crystal, symmetry, case, experiment, theory, remark, result
Ba4CeMn3O12, "R-3m, No. 166", -, volume 13.88 Å³/atom (diffraction), r2SCAN+U, -, volume 14.0 Å³/atom
CdAl4P4Se, "R3m, No. 160", -, -, DFT-r2SCAN, without LO-TO splitting, highest zone-center phonon 461 cm-1
Ir2ZrSn, "P6_3/mmc, No. 194", -, -, DFT-r2SCAN, -, permittivity at 633 nm (ε1) 11; permittivity at 633 nm (ε2) 18
MgTi2Pt3, "P4/mmm, No. 123", -, -, DFT-r2SCAN, -, states at the Fermi level per eV per atom of its element (Ti 3d) 0.81; states at the Fermi level per eV per atom of its element (Pt 5d) 0.18
CuFe(PO4)2, "P2_1/m, No. 11", -, -, r2SCAN+U, -, nearest neighbours (P–O) 1.50 Å; nearest neighbours (Cu–O) 1.80 Å; nearest neighbours (Fe–O) 1.94 Å
BaPbHgO2Cl2, Cm, on the lattice of BaPbHgO2Br2, -, MACE-MPA-0+D3(BJ) (machine-learned potential), -, shear modulus (Hill average) 10.45 GPa; Young's modulus (Hill average) 27.22 GPa; Poisson's ratio (Hill average) 0.303; longitudinal speed of sound in a polycrystal 2.462 km/s; transverse speed of sound in a polycrystal 1.309 km/s; elastic Debye temperature 148.5 K
PdTeSe, P3m1, 1 + 1 superlattice, -, rVV10, -, density of states within about 0.4 eV of the Fermi level 0.475 states/eV per atom; shear modulus (Hill average) 19.96 GPa; Young's modulus (Hill average) 54.03 GPa; Poisson's ratio (Hill average) 0.354; longitudinal speed of sound in a polycrystal 3.452 km/s; transverse speed of sound in a polycrystal 1.643 km/s
CrP, "I4_1md, No. 109", -, -, SOGGA11, -, density of states within about 0.2 eV of the Fermi level 1.085 states/eV per atom; mean Fermi velocity 2.015 10⁵ m/s
Sc3Ru2RhAl3, "P-62m, No. 189", -, -, DFT-r2SCAN, -, interband ε2 (3 eV) 13; interband ε2 (5 eV) 7.9
K2NaGeOF5, I4mm, +2.25% biaxial strain in the (110) plane, -, DFT-r2SCAN, -, volume 14.2 Å³/atom
NaLaOsH6, "F-43m, No. 216", -, -, DFT-r2SCAN, -, energy above hull 0.0 meV/atom; cohesive energy 3.61 eV/atom; density 6.05 g/cm³; formation energy with spin-orbit coupling -0.591 eV/atom
tysonite LaF3, "P-3c1, No. 165", n-type carriers, -, r2SCAN + SOC, "The electrons are so heavy that they may hop rather than move in bands, which the calculation assumes", Seebeck coefficient at 900 K (doping 1e+18 per cm³) -933 μV/K; Seebeck coefficient at 900 K (doping 1e+19 per cm³) -734 μV/K; Seebeck coefficient at 900 K (doping 1e+20 per cm³) -536 μV/K; Seebeck coefficient at 900 K (doping 1e+21 per cm³) -337 μV/K
SnF4, "C2/c, No. 15", -, -, HSE06+D3, doubtful: two programs disagree under rVV10, mean distance to the nearest neighbour 1.995 Å; lattice constant a 6.666 Å; mean distance from the Sn site to its 4 nearest neighbours 1.997 Å
RbPdPS4, "I4/mcm, No. 140", -, -, r2SCAN+rVV10, -, electron density of states mass 1.5 m_e; effective density of conduction states at 300 K 4.4e+19 per cm³; distance to the next conduction band 0.45 eV; hole mass 2.5 m_e; hole density of states mass 2.9 m_e; effective density of valence states at 300 K 1.2e+20 per cm³
ZnAl2Se2S2, "C2, No. 5", evaluated at temperature T = 600 K, -, DFT-r2SCAN, -, cubic forces at classical thermal displacements percent of harmonic 24; four phonon percent of heat carrying phonons scattering 12; tunnelling percent of conductivity 2
hexagonal Mn3Ge, P63/mmc, -, -, DFT-r2SCAN, -, reflectance (450 nm) 47 %; reflectance (550 nm) 49 %; reflectance (633 nm) 51 %; reflectance (650 nm) 52 %